crystal, symmetry, functional, mean atomic volume [A^3/atom], experiment
BiBr2I, "C2/m, no. 12", rev-vdW-DF2, 38.5, -
YTeBr, Pmmn, r2SCAN+rVV10, 34.6, -
MnZn15, P-6m2, r2SCAN meta-GGA, 14.1, -
Bi2Ge3Te6, "C2/m, no. 12", r2SCAN+D4, 31.8, Bi2Ge3Te6 (R3m): volume = 28.37 Å³/atom (diffraction)
ordered Cs0.5Rb0.125K0.375I, "R-3m, no. 166", r2SCAN+rVV10, 50.1, -
HfCo2Cu, "P4/mmm, no. 123", r2SCAN meta-GGA, 12.8, -
Ga8P4AsNSb2, Cm, PET-OMat-S (machine-learned potential), 21.9, -
Nb3Mo2Al, "P4/mmm, no. 123", DFT (PBEsol), 16.4, -
sudovikovite (platinum diselenide), -, r2SCAN+D3(BJ), 20.9, volume = 20.18 Å³/atom (diffraction)
K2ZnSi4, "P-4m2, no. 115", HSE06 hybrid DFT, 37.7, -
ordered Ba0.5Sr0.5Ir, "Pmc21, no. 26", DFT (PBEsol), 28.3, -
Y3Rh9Ga3Si2, "P-62m, no. 189", r2SCAN meta-GGA, 15.7, -